Simulation summary

Cl6CuPbTl2 (No. 107)
functional: r2SCAN+rVV10
V/N: 26.9 A^3/atom

GeRh5Si2 (No. 55)
functional: r²SCAN
V/N: 13.6 A^3/atom

BaP12Ru4 (No. 204), 99Ru Mössbauer spectrum
functional: r²SCAN
Ru isomer shift relative to Ru metal: -0.26 mm/s
nuclear quadrupole coupling constant of ruthenium: 0.55 mm/s
EFG Vzz (Ru): 7.11 ×10²¹ V/m²
asymmetry parameter of the electric field gradient at Ru: 0.00

Cl4Cs2F2Mn(100) (No. 139), film thickness 10.3 Å
functional: r²SCAN
maximum site-projected spin moment: 2.676 μB

AuInTi4 (No. 65)
functional: r²SCAN
number of electrons in occupied 5p states per In atom: 2.7
EF-referenced center of mass of the occupied In 5p partial DOS: -3.04 eV

hexagonal F3MgRb, Sr on the Rb site (SrRb), 2b (0 0 0.25), allowed μi giving the lowest defect E_form
functional: r2SCAN with HSE06 band edges
remark: further charges may be stable
formation energy at the VBM for charge state +1: -6.69 eV

ilmenite-type MnGeO3 (R-3)
functional: r2SCAN+U
linear pressure coefficient of Eg: 18.6 meV/GPa
calculated volumetric deformation potential of the energy gap: -3.37 eV
calculated direct-gap volume deformation potential aV: -3.38 eV
fractional change in magnetic moment per fractional change in volume: 0.10
modulus of hydrostatic compression: 181 GPa

Mg5PtRh4 (No. 123)
functional: r²SCAN
dNN(Mg–Rh): 2.67 Å
dNN(Mg–Pt): 2.72 Å

S2Sn (No. 227)
functional: r²SCAN
r2SCAN-BTE κl ∥ a at 300 K: 6.50 W/m-K
lattice thermal conductivity along the b axis at 300 K (BTE, r2SCAN): 6.50 W/m-K
lattice thermal conductivity along [001] at 300 K obtained by solving the BTE with r2SCAN force constants: 6.50 W/m-K
phonon mean free path at 50% cumulative lattice thermal conductivity at 300 K (BTE, r2SCAN): 107.3 nm
average LTC at 300 K excluding isotope scattering, from r2SCAN Boltzmann transport calculations: 6.64 W/m-K
relative weight of four-phonon processes in the scattering of heat-conducting phonons at 300 K (r2SCAN Boltzmann transport): 4.0 %
measured: S2Sn (P-3m1): thermal conductivity = 3.45 W/(m K) (nanostructure, 16 nm, in the basal plane, 295 K, microfabricated thermoelectric measurement platform)

Co2Pd3Ni4 (C2/m)
functional: PBEsol+DMFT
maximum PM-phase persistent d-shell moment: 1.642 μB
highest instantaneous on-site magnetic moment of the d electrons: 1.894 μB

IrLaPdSn2 (No. 11)
functional: r²SCAN
calculated fundamental gap including spin–orbit effects: 0.00 eV

B2PN (P-4m2)
functional: TM
calculated electronic band gap: 0.38 eV

Ba2LuO6Sb (No. 225), at 300 kelvin
functional: r²SCAN
phonon thermal conductivity: 5.7 W/m-K
lattice thermal conductivity κl in the absence of isotopic disorder: 5.7 W/m-K
lattice thermal conductivity of a polycrystal with 100 nm grains: 4.3 W/m-K
thermal diffusivity α (lattice only): 2.4 mm²/s
CV per unit volume: 2.33 MJ/(m³ K)
heat-capacity-weighted anharmonic linewidth-to-frequency ratio in percent: 1.9

Nb2O5 glass, Cu interstitial defect (Cu_i), site-averaged
functional: HSE06
remark: this method failed its lab check; a learned potential made the glass; the carrier often lies away from the defect
charge-state transition level (+1/0) referenced to the VBM: 3.89 eV
donor ionization energy (+1/0): 0.42 eV
acceptor ionization energy (0/-1): 3.94 eV
charge-state transition level (0/-1) under the CBM: 0.37 eV
charge-state transition level (+1/-1) referenced to the VBM: 3.92 eV
charge-state transition level (+1/-1) under the CBM: 0.39 eV

GaMo4S4Se4 (No. 216)
functional: r²SCAN
V/N: 19.9 A^3/atom

At5Ba5Bi (No. 12)
functional: r2SCAN+rVV10
partial DOS of Ba 5d states at EF per eV and Ba atom: 0.87
partial DOS of Bi 6s states at EF per eV and Bi atom: 0.012
partial DOS of Bi 6p states at EF per eV and Bi atom: 0.062
partial DOS of At 6p states at EF per eV and At atom: 0.037

SiSe2 (P21/c), at 300 K
functional: r2SCAN+rVV10
median free path ℓ of the phonons that carry heat: 14 nm
median heat-carrier speed: 1.3 km/s
median phonon scattering time for heat-carrying modes: 11 ps

BFN2Sr2 (No. 62), vacancy on the B sublattice (VB), Δμ at the growth limit of lowest defect ΔHf
functional: r2SCAN with HSE06 band edges
formation energy at the VBM for charge state -3: 11.82 eV

KSbSn (No. 186), at 600 kelvin
functional: r2SCAN+rVV10
size of cubic forces relative to harmonic forces in per cent for classical thermal motion: 29
percentage contribution of four-phonon processes to the scattering of heat-carrying phonons: 27
percentage contribution of tunneling to thermal conductivity: 9

Au5Pd (No. 65)
functional: r²SCAN
lowest optical-branch frequency at the BZ center (negative for an imaginary mode): 66.57 cm⁻¹

Ba2BiO6Pu (No. 12)
functional: r²SCAN
V/N: 16.9 A^3/atom

Pb2SeBr2 (R-3m), -1.2% uniaxial strain along [1-100]
functional: LDA
calculated minimum vertical band gap: 1.378 eV

junction between Hg0.5Zn0.5Se and GaAs, (110) orientation, at the in-plane lattice constant of In0.25Ga0.75As
functional: HSE06 with spin–orbit coupling
remark: this method failed a lab check: barrier for electrons
conduction band offset of GaAs with respect to Hg0.5Zn0.5Se: 0.549 eV

N2Sc3Si (No. 194)
functional: the RPA on the bulk modulus (on r2SCAN's orbitals)
bulk modulus K calculated within the RPA: 156 GPa

Sr6YMn(BO3)6 (P-1), neutral O vacancy, site 2i at 0.43 0.23 0.5, O-rich
functional: r2SCAN+U
change in total magnetization: 2 μB

ZnGaAl5 (P4/mmm)
functional: r²SCAN
wavelength of the dip in reflectivity: 740 nm
reflectance at the dip minimum: 80 %

SiSeS glass (atomic ratio Si:Se:S = 5:50:45)
functional: r²SCAN
remark: a learned potential made the glass
static dielectric constant: 6.06

CoF6MgSr(10-11) (No. 163), outermost layer F, subsurface F and Mg, from the bulk band edges
functional: HSE06
surface ionization energy: 6.98 eV

Ca6Ga5 (No. 71)
functional: r²SCAN
electronic density of states at the Fermi level N(EF): 0.60 per eV per atom

TiBi (P63/mmc)
functional: r²SCAN
volume-normalised absorption cross-section of a small spherical particle in water over 400–700 nm: 12 μm²/μm³
volume-normalised absorption cross-section of a small spherical particle in water over 700–1350 nm: 5.2 μm²/μm³

GeMgNiO4 (No. 74), at 600 kelvin
functional: r2SCAN+U
phonon thermal conductivity: 14 W/m-K
lattice thermal conductivity κl in the absence of isotopic disorder: 15 W/m-K
lattice thermal conductivity of a polycrystal with 100 nm grains: 8.6 W/m-K
thermal diffusivity α (lattice only): 3.8 mm²/s
CV per unit volume: 3.78 MJ/(m³ K)
heat-capacity-weighted anharmonic linewidth-to-frequency ratio in percent: 2.1

L12 LaSn3(100), outermost layer half a layer of Sn, subsurface LaSn
functional: r²SCAN
surface energy σ: 0.67 J m-2